Calculated properties

According to DFT-r2SCAN, B1 Ge2 Rh6 (P-62m) has a cell volume per atom of 13.0 Å3/atom.
At the DFT-PBE level, B4 Cr2 Re1 V1 (Imm2) shows a cell volume per atom of 9.0 Å3/atom.
At the DFT-PBEsol level, ScYAlN3 (P3m1) shows a cell volume per atom of 11.2 Å3/atom.
According to DFT-r2SCAN, GdClF2 (Cmcm) has a cell volume per atom of 16.4 Å3/atom.
At the PET-OMat-S (machine-learned potential) level, Al3 P1 Sb2 (I-4m2) shows a cell volume per atom of 26.8 Å3/atom.
According to r2SCAN+rVV10, RbSbSe2 (C2/c) has a cell volume per atom of 35.4 Å3/atom.
At the r2SCAN+rVV10 level, F4 Na2 Ni1 (I4/mmm) shows a cell volume per atom of 12.5 Å3/atom.
At the r2SCAN+rVV10 level, As3 Br1 Hg2 (C2/c) shows a cell volume per atom of 25.4 Å3/atom.
According to r2SCAN+D3, TaAs2S2 (R3m) has a cell volume per atom of 21.1 Å3/atom.
According to PET-OMat-S (machine-learned potential), TiSi2C3 (P3m1) has a cell volume per atom of 11.4 Å3/atom.
At the DFT-PBEsol level, Al1 Ga1 P2 (P-4m2) (biaxial ε_∥ = -1%, (001) plane) shows a cell volume per atom of 20.0 Å3/atom.
According to DFT-r2SCAN, Li2NiRuAs2 (Pmc21) has a cell volume per atom of 14.6 Å3/atom.
At the DFT-r2SCAN level, B4 Ta1 V1 (P6/mmm) shows a cell volume per atom of 8.4 Å3/atom.
At the DFT-r2SCAN level, C2 Mo1 Si1 (Pm) (Pm configuration, 50% heteroatomic pairs) shows a cell volume per atom of 11.6 Å3/atom.
According to TPSS, Al2 In1 N3 (P3m1) has a cell volume per atom of 12.2 Å3/atom.
At the r2SCAN+U+rVV10 level, Br6 Cs2 V1 (I4/mmm) shows a cell volume per atom of 32.9 Å3/atom.
At the Stillinger-Weber (force field) level, Cd1 Te1 (external pressure of 1.5 GPa) shows a cell volume per atom of 32.8 Å3/atom. As measured, Cd1 Te1 (F-43m) at ambient pressure has a volume of 34.01 Å³/atom (diffraction).
At the r2SCAN+U level, Fe3O2F5 (Cc) shows a cell volume per atom of 11.2 Å3/atom.
At the DFT-r2SCAN level, As2 Ba2 O1 Sr2 (I4/mmm) shows a cell volume per atom of 29.7 Å3/atom.
At the DFT-PBEsol level, K2Au3Tl (P63/mmc) shows a cell volume per atom of 24.2 Å3/atom.
At the DFT-r2SCAN level, Ba1 O5 Ra2 Ti1 (Ima2) shows a cell volume per atom of 18.6 Å3/atom.
At the DFT-PBE level, Hf1 La2 O5 (C2/c) shows a cell volume per atom of 15.5 Å3/atom.
At the DFT-PBE level, zincblende SiGe (biaxial ε_∥ = -0.5%, (001) plane) shows a cell volume per atom of 22.0 Å3/atom.
According to r2SCAN+rVV10, Bi1 Ir1 Zr1 (F-43m) has a cell volume per atom of 22.1 Å3/atom.
According to DFT-r2SCAN, As5 Ga5 Na6 O3 (R3m) has a cell volume per atom of 19.0 Å3/atom.
At the DFT-r2SCAN level, Sn1 Ti2 (I4/mmm) shows a cell volume per atom of 19.2 Å3/atom. Experimentally, Sn1 Ti2 (P63/mmc) has a volume of 17.81 Å³/atom (diffraction).
At the DFT-PBEsol level, CaBr2 (Fm-3m) shows a cell volume per atom of 29.2 Å3/atom. In experiments on CaBr2 (Pnnm), the volume is 32.74 Å³/atom (diffraction).
According to DFT-r2SCAN, hcp Cd (P63/mmc) (at 1 GPa) has a cell volume per atom of 21.5 Å3/atom. Experiment gives Cd (P63/mmc) at ambient pressure a volume of 21.59 Å³/atom (diffraction).
According to DFT-r2SCAN, TbSc4S5 (I4/m) has a cell volume per atom of 18.4 Å3/atom.
According to r2SCAN+rVV10, YScCF2 (P3m1) has a cell volume per atom of 13.2 Å3/atom.
According to DFT-r2SCAN, CoNiSiP (Pmc21) has a cell volume per atom of 11.6 Å3/atom.
At the DFT-PBE level, As1 Co1 Mn1 O6 (P4_2nm) shows a cell volume per atom of 9.3 Å3/atom.